Computed values

orthorhombic ordered Sr1.5Ca1.5Zn (#25)
functional: WC
remark: doubtful: it includes the strain energy of another functional's geometry
relative energy E_rel (reference: Pmma ordering): 0.568 meV/atom

TiTa2AlC2 (P63/mmc), on the lattice of TiMo2AlC2
functional: optPBE-vdW
electronic density of states near the Fermi level (within about 0.4 eV): 0.266 states/eV per atom

tetragonal Be7C2N2 (#115), (100) face
functional: r²SCAN
E_surf: 1.91 J m-2

cubic Cu3N, +1.5% biaxial strain in the (001) plane
functional: HSE
calculated density: 5.965 g/cm³
mean nearest-neighbour (NN) spacing: 1.917 Å
shortest bond length from N to its first coordination sphere: 1.897 Å
largest N–ligand distance in the first coordination shell: 1.938 Å
ε⊥ (normal to the (001) plane): -0.652 %
experiment: unstrained Cu3N (Pm-3m): density 5.84 g/cm³ (298 K)

trigonal RbScSe2O8 (#147)
functional: r²SCAN
distance to the convex hull: 0.0 meV/atom
energy of cohesion: 4.37 eV per atom
calculated density: 3.49 g/cm³

LaCe2Sn3Bi6 (C2/m)
functional: r²SCAN
electronic density of states near the Fermi level (within about 0.4 eV): 1.347 states/eV per atom

Y6NbO12 (R-3)
functional: MACE-MPA-0 (machine-learned potential)
lowest Γ-point phonon frequency excluding acoustic modes (imaginary reported as negative): 102.6 cm-1

K3CeY2Se6 (C2/m), at 600 K
functional: r2SCAN+rVV10
cubic force at classical thermal amplitudes (% of harmonic): 28
four-phonon scattering as a percentage of all scattering of heat-carrying phonons: 16
percentage of κ_lat carried by phonon coherences: 16

monoclinic Sn5Pt2Ca5 (#12)
functional: r²SCAN
absorption cross section per particle volume (C_abs/V) for a small sphere immersed in water, 400 to 700 nm: 17 μm²/μm³
absorption cross section per particle volume (C_abs/V) for a small sphere immersed in water, 700 to 1350 nm: 9.4 μm²/μm³

Fe2Co4AlSi (R-3m)
functional: r2SCAN + SOC
anisotropy constant K: 0.030 MJ/m³
magnetocrystalline anisotropy (MCA): 0.0027 meV per magnetic atom
spin magnetization: 1.44 T
experiment: Co2FeAl0.5Si0.5 (alloy, Heusler, Fm-3m): saturation moment per atom 1.38 μB (epitaxial film, low temperature, SQUID magnetometry)

CdGa2Se4 (C2221)
functional: HSE
calculated smallest direct gap: 2.13 eV
calculated SOC-corrected band gap: 2.03 eV
experiment: CdGa2Se4 (I-4): smallest direct gap 2.41 eV (optical absorption), band gap 2.47 eV (powder, 295 K, diffuse reflectance)

triclinic Cs2Al2O9As2 (#2)
functional: r²SCAN
rms vibrational amplitude of cesium along a single axis at T = 298 K: 0.152 Å
rms vibrational amplitude of aluminum along a single axis at T = 298 K: 0.102 Å
rms vibrational amplitude of arsenic along a single axis at T = 298 K: 0.100 Å
rms vibrational amplitude of oxygen along a single axis at T = 298 K: 0.140 Å

orthorhombic SnAl2La8 (#71)
functional: r²SCAN
average volume per atom: 31.9 Å³ per atom

orthorhombic AlPd3Ag5 (#44)
functional: MACE-MPA-0 (machine-learned potential)
polycrystalline shear wave velocity: 1.795 km s⁻¹
Debye temperature derived from elastic moduli: 236.0 K

Fd-3m Si(110)/I-42d CuGaS2(110)
functional: r2SCAN+rVV10
ideal work of adhesion: 2.19 J m-2
minimum film–substrate interatomic distance: 2.22 Å
interface dipole Δ: 0.30 eV

B1 AlN, vacant N site (VN)
functional: r2SCAN with HSE06 band edges
transition level ε(+3/+2) measured from the VBM: 0.74 eV
transition level ε(+3/+2) measured down from the CBM: 5.32 eV
transition level ε(+2/+1) measured from the VBM: 1.32 eV
transition level ε(+2/+1) measured down from the CBM: 4.73 eV
transition level ε(+1/0) measured from the VBM: 4.80 eV
transition level ε(+1/0) measured down from the CBM: 1.25 eV

monoclinic AlScHgSiO6 (#5)
functional: r²SCAN
ion-clamped dielectric constant (r²SCAN): 3.68

half-Heusler RhThSb, (110) face, 11.7 Å film
functional: r2SCAN+SOC
surface electron affinity (EA): 3.30 eV

monoclinic Ni5Y2B4 (#12)
functional: r²SCAN
ρλ figure of merit along the worst transport axis: 26.1 ×10⁻¹⁶ Ω m²

rhombohedral GeTa3P6O24 (#146)
functional: PBEsol+U
total (electronic + ionic) dielectric constant: 10.2

tetragonal SnBa2As2 (#127)
functional: r2SCAN+rVV10
ε2^inter(3 eV): 11
ε2^inter(5 eV): 5.6

cubic Ga6Mg23 (#225)
functional: r²SCAN
DOS(EF): 0.37 per eV per atom

ordered inverse spinel TiMg2O4, conduction-band electrons
functional: r2SCAN + SOC
remark: The electrons are so heavy that they may hop rather than move in bands, which the calculation assumes
S at carrier concentration 1e+18 cm⁻³ and T = 600 K: -802 μV K⁻¹
S at carrier concentration 1e+19 cm⁻³ and T = 600 K: -603 μV K⁻¹
S at carrier concentration 1e+20 cm⁻³ and T = 600 K: -405 μV K⁻¹
S at carrier concentration 1e+21 cm⁻³ and T = 600 K: -212 μV K⁻¹

orthorhombic ordered Zr0.5Ti0.5O2 (#18)
functional: DD-RSH-CAM with spin-orbit coupling
calculated bandgap difference (lowest direct − fundamental, DD-RSH-CAM): 0.00 eV